DFT results

With r2SCAN+U, we obtain for LiV₄O₁₀ (P1, No. 1) a computed smallest direct gap of 0.93 eV.
With HSE06, we obtain for MgFeGe₂O₆ (P2₁/c, No. 14) a computed smallest direct gap of 1.90 eV.
Calculations on ZnGeTeO₆ (P312, No. 149) with HSE06 yield a computed smallest direct gap of 4.12 eV.
Calculations on TlBSe3 (Cc) with HSE06 yield a computed smallest direct gap of 2.13 eV and a computed electronic band gap E_g with SOC included of 1.47 eV.
With HSE06, we obtain for BaPr₂CuO₅ (P4/mbm, No. 127) (remark: 4f levels left out) a computed smallest direct gap of 3.79 eV.
With HSE06, we obtain for PbMgF6 (R-3) a computed smallest direct gap of 5.49 eV, a computed electronic band gap E_g with SOC included of 5.46 eV and a computed direct band gap with SOC of 5.50 eV.
Calculations on Na₁₆In₄GeTe₁₂ (I23, No. 197) with HSE06 yield a computed smallest direct gap of 1.88 eV, a volumetric mass density of 4.01 g/cm^3 and an energy relative to competing phases of 41 meV per atom.
Calculations on ordered InGa₀.₅Al₀.₅S₃ (C2/c, No. 15) with HSE06 yield a computed smallest direct gap of 2.24 eV and a computed electronic band gap E_g with SOC included of 2.24 eV.
Calculations on HgCo(SeCN)₄ (cobalt mercury selenocyanate) (I-4, No. 82) with r2SCAN yield a computed smallest direct gap of 1.92 eV and a computed electronic band gap E_g with SOC included of 1.81 eV.
With HSE06, we obtain for brownmillerite Ca₂FeGaO₅ a computed smallest direct gap of 3.34 eV.
With HSE06, we obtain for K2GeF8 (C2/m) a computed smallest direct gap of 5.82 eV and a computed electronic band gap E_g with SOC included of 5.81 eV.
With r2SCAN+rVV10, we obtain for C₆H₁₂Li₂O₁₂S₂ (P-1, No. 2) a computed smallest direct gap of 3.55 eV.
Calculations on WO₃ (tungsten(VI) oxide) (P-3, No. 147) with HSE06 yield a computed smallest direct gap of 3.79 eV. Experimentally, WO3 (P21/c) has a smallest direct gap of 3.5 eV (direct optical gap, photoelectrochemical).
Calculations on Rb2KPuO5 (Immm) with HSE06 yield a computed smallest direct gap of 3.22 eV.
With HSE06, we obtain for Ag₂CdGeS₄ (I-42m, No. 121) a computed smallest direct gap of 1.64 eV and a computed electronic band gap E_g with SOC included of 1.61 eV. When Ag2CdGeS4 (orthorhombic, Pna2_1, Pna21) is measured, the band gap is 2.32 eV. When Ag2CdGeS4 (Pna21) is measured, the band gap is 2.32 eV (UV/vis/NIR diffuse reflectance).
Calculations on PdPt₃Se₄ (P4₂/m, No. 84) with HSE06 yield a computed smallest direct gap of 1.16 eV.
Calculations on Rb₂LiCmCl₆ (Fm-3m, No. 225) with HSE06 yield a computed smallest direct gap of 6.16 eV and a computed electronic band gap E_g with SOC included of 5.66 eV.
Calculations on β-tin monoselenide (Cmcm, No. 63) with HSE06 yield a computed smallest direct gap of 0.72 eV, a computed electronic band gap E_g with SOC included of 0.45 eV and a computed direct band gap with SOC of 0.67 eV. In experiments on SnSe (orthorhombic distorted rocksalt), the band gap is 0.9 eV. In experiments on SnSe (orthorhombic, Pnma), the smallest direct gap is 1.2 eV (300 K).
Calculations on α-manganese tetrafluoride with HSE06 yield a computed smallest direct gap of 4.26 eV.
Calculations on FeScF₆ (Fm-3m, No. 225) with r2SCAN+U yield a computed smallest direct gap of 4.36 eV.
With rev-vdW-DF2, we obtain for hematite (iron(III) oxide) a computed smallest direct gap of 0.47 eV. Experiment gives Fe2O3 (R-3c) a smallest direct gap of 2.58 eV (corundum, photoelectrochemical spectral response).
Calculations on NaY(PO₄)F (C2/m, No. 12) with HSE06 yield a computed smallest direct gap of 7.59 eV and a computed electronic band gap E_g with SOC included of 7.52 eV.
Calculations on AgCoScCl6 (P-31c) with HSE06 yield a computed smallest direct gap of 3.82 eV.
Calculations on BiP5 (Cmc21) with HSE06 yield a computed smallest direct gap of 0.59 eV.
Calculations on SiTe (silicon monotelluride) (Cmc2₁, No. 36) with HSE06+D3 yield a computed smallest direct gap of 1.26 eV, a volumetric mass density of 4.89 g/cm^3 and an energy relative to competing phases of 40 meV per atom.
Calculations on SrZnAsH (P4/nmm) with HSE06 yield a computed smallest direct gap of 1.38 eV and a computed electronic band gap E_g with SOC included of 1.30 eV.
Calculations on NaScB₁₄ (Imma, No. 74) with r2SCAN yield a computed smallest direct gap of 0.86 eV.
Calculations on CsRbHfF₆ (P-31c, No. 163) with HSE06 yield a computed smallest direct gap of 8.75 eV, a computed electronic band gap E_g with SOC included of 8.72 eV and a computed direct band gap with SOC of 8.74 eV.